Formula, Symmetry, System, Theory, Result, lab value
AgAl, P213, -, r²SCAN, density ρ 6.75 g/cm³; cohesive energy Ec 3.21 eV atom⁻¹; density of states at the Fermi energy 0.173 per eV per atom, -
2H-CuInO2, -, P = 8 GPa, PBEsol, lowest optical-branch frequency at the BZ center (negative for an imaginary mode) 29.34 cm⁻¹; average κL at 300 K 25.44 W/mK; lattice contribution to the thermal conductivity normal to the c axis at 300 K 23.59 W/mK; c-axis component of the lattice thermal conductivity tensor at 300 K 29.13 W/mK; average lattice thermal conductivity of the isotopically pure crystal at 300 K 25.81 W/mK, -
tetragonal HoIr2Si2, "P4/nmm, tetragonal", -, r²SCAN, density ρ 12.24 g/cm³; formation energy ΔEcp relative to the most competing phases 29 meV/atom; density of states at the Fermi energy 0.43 per eV per atom, -
hexagonal KVCl3, "P63/mmc, hexagonal", -, r²SCAN+U+rVV10, highest magnetic moment on any atom 2.42 μB; saturation magnetisation μ_0M_s 0.00 T; FM stabilisation energy against the most favourable competing order -130 meV per magnetic atom, -
diamond-cubic Ge, -, P = 1.5 GPa, PBEsol, polycrystalline longitudinal sound velocity 5.107 km/s; transverse acoustic velocity vT in polycrystalline form 3.034 km/s; elastic Debye temperature θD 355.2 K, "Ge (Fd-3m) at ambient pressure: longitudinal speed of sound = 5.41 km/s, transverse speed of sound = 3.18 km/s (298 K, quasi-isotropic), Debye temperature = 374 K (pure)"
AlB2-type NbB2, P6/mmm, -, r²SCAN, bulk resistivity at room temperature 9.8 micro-ohm cm, resistivity = 12 μΩ cm (293 K)
monoclinic RbMnS2, "C2/c, monoclinic", -, r²SCAN+rVV10, calculated electronic band gap 0.46 eV, -
orthorhombic Cd3MnTe4, "Pmm2, orthorhombic", "Sb_Te (next to 3 Cd and 1 Mn), 1/16 substitution", r²SCAN, ΔE_sub 1.72 eV, -
CaAl2O4, P21, -, r²SCAN, density ρ 2.94 g/cm³; formation energy ΔEcp relative to the most competing phases 14 meV/atom; cohesive energy Ec 6.26 eV atom⁻¹, CaAl2O4 (orthorhombic): density = 2.98 g/cm³ (single crystal)
PdF4, I41md, -, r²SCAN, density ρ 4.80 g/cm³; formation energy ΔEcp relative to the most competing phases -104 meV/atom; cohesive energy Ec 2.89 eV atom⁻¹, -
orthorhombic CaMgF4, "Cmc21, orthorhombic", -, r²SCAN, calculated electronic band gap 7.65 eV, -
sphalerite (ZnS), -, +1.5% [001] uniaxial strain, PBEsol, average electron effective mass 0.17 m0, unstrained ZnS (F-43m): electron mass = 0.2 m_e (infrared cyclotron resonance in pulsed fields)